Computed values

uranium beryllide (Fm3̄c, cubic) | DFT-r2SCAN | magnetic moment: 0.00 μB/atom
La5In3Br (P63/mcm) | DFT-r2SCAN | magnetic moment: 0.00 μB/atom
Ga₂In₄Sr₃As₆ (C2/m, monoclinic) | DFT-r2SCAN | magnetic moment: 0.00 μB/atom
CuBiO₃ (R3c, rhombohedral) | r2SCAN+U | magnetic moment: 0.00 μB/atom
Zn₅Pd₂Ti₄ (P2/m, monoclinic) | DFT-r2SCAN | magnetic moment: 0.02 μB/atom
GaTi₆Sb (Pm3̄, cubic) | DFT-r2SCAN | magnetic moment: 0.00 μB/atom
VZrHf₂N₄ (Pmmm, orthorhombic), under an applied pressure of 6 GPa | DFT (LDA) | magnetic moment: 0.00 μB/atom
Cr2Fe (P-3m1), at 2.5 GPa | PBEsol+SOC | magnetic moment: 0.65 μB/atom
TiPdZn (P63/mmc) | DFT-r2SCAN | magnetic moment: 0.00 μB/atom
In₃Np (Pm3̄m, cubic) | DFT-r2SCAN | magnetic moment: 0.00 μB/atom
SRO (R3̄, rhombohedral) | DFT-r2SCAN (remark: the magnetic order is undecided) | magnetic moment: 0.00 μB/atom [observed: SrRuO3 (Pnma): net moment = 0.324 μB/atom (roughly, extrapolated to 0 K, by SQUID magnetometry, on a single crystal)]
Mg14ZnMnO16 (P4/mmm) | r2SCAN+U | magnetic moment: 0.00 μB/atom
GaLa₃P₄ (R3m, rhombohedral) | r2SCAN+rVV10 | magnetic moment: 0.00 μB/atom
SrCuNiF6 (C2) | r2SCAN+U | magnetic moment: 0.00 μB/atom
BiPbNa₂Cl₈ (P2/m, monoclinic) | r2SCAN+rVV10 | magnetic moment: 0.00 μB/atom
MnScLaGe₂ (I4̄m2, tetragonal) | DFT-r2SCAN | magnetic moment: 0.00 μB/atom
PtLuF₇ (P2₁/c, monoclinic) | DFT-r2SCAN | magnetic moment: 0.00 μB/atom
Na₄Sb₂O₅ (Cm, monoclinic) | DFT-PBEsol | magnetic moment: 0.00 μB/atom
BiRuO4 (Pna21) | DFT-r2SCAN | magnetic moment: 0.00 μB/atom
ThFe2Ge2 (I4/mmm) | DFT-r2SCAN | magnetic moment: 0.00 μB/atom
NbGaCoO₆ (P1̄, triclinic) | r2SCAN+U (remark: the magnetic order is undecided) | magnetic moment: 0.11 μB/atom
VCu₃S₃ (P2, monoclinic) | r2SCAN+rVV10 | magnetic moment: 0.01 μB/atom
elpasolite CrNaK₂F₆ | DFT-r2SCAN | magnetic moment: 0.30 μB/atom
UPaSrS₆ (P3̄1c, trigonal) | r2SCAN+rVV10 | magnetic moment: 0.11 μB/atom
AuV₆Sb (Pm3̄, cubic) | DFT-r2SCAN | magnetic moment: 0.00 μB/atom
MnPd7Au4 (P-1) | DFT-r2SCAN | magnetic moment: 0.00 μB/atom
RbMoO(PO4)Cl (P4/nmm) | r2SCAN+U | magnetic moment: 0.00 μB/atom
Rh₂VTi₃ (Cmmm, orthorhombic) | DFT-r2SCAN | magnetic moment: 0.00 μB/atom
SrSmGa3O7 (Cmm2) | DFT-r2SCAN (remark: 4f moments left out) | magnetic moment: 0.00 μB/atom
Sn₂KSb₂ (R3̄m, rhombohedral) | r2SCAN+rVV10 | magnetic moment: 0.00 μB/atom
SrB₂O₃F₂ (P321, trigonal) | DFT-r2SCAN | magnetic moment: 0.00 μB/atom
Eu₂CsF₈ (Cmmm, orthorhombic) | DFT-r2SCAN | magnetic moment: 1.00 μB/atom